Computed values

According to DFT (PBEsol), zincblende AlP [F-43m] has a ν_VRH of 0.276, a longitudinal sound velocity vl (polycrystalline) of 7.942 km/s, a polycrystalline transverse sound velocity of 4.418 km/s and a Debye temperature derived from elastic moduli of 535.5 K. In experiments on it, the Debye temperature is 687 K (300 K).
At the r2SCAN meta-GGA level, Mo3Ti [Pm-3n] shows a ν_VRH of 0.356, a longitudinal sound velocity vl (polycrystalline) of 6.038 km/s, a polycrystalline transverse sound velocity of 2.855 km/s and a Debye temperature derived from elastic moduli of 380.8 K.
At the DFT (PBEsol) level, KI [Fm-3m] (at 4 GPa) shows a ν_VRH of 0.368. In the lab, KI (rock salt, Fm-3m) at ambient pressure shows a Poisson's ratio of 0.283 (single crystal, 300 K, Hill average of single-crystal constants, ultrasonic pulse).
According to DFT (PBEsol), rocksalt BaO [Fm-3m] has a ν_VRH of 0.293, a longitudinal sound velocity vl (polycrystalline) of 4.573 km/s, a polycrystalline transverse sound velocity of 2.475 km/s and a Debye temperature derived from elastic moduli of 299.6 K. When it is measured, the Poisson's ratio is 0.297 (isotropic average of measured elastic constants), the longitudinal speed of sound is 4.528 km/s (rock salt, 296 K, adiabatic, Hill average of single-crystal constants, ultrasonic pulse), the transverse speed of sound is 2.436 km/s (rock salt, single crystal, 298 K, Hill average from single-crystal constants, ultrasonic pulse) and the Debye temperature is 291 K (NaCl structure, from elastic constants, from measured elastic constants).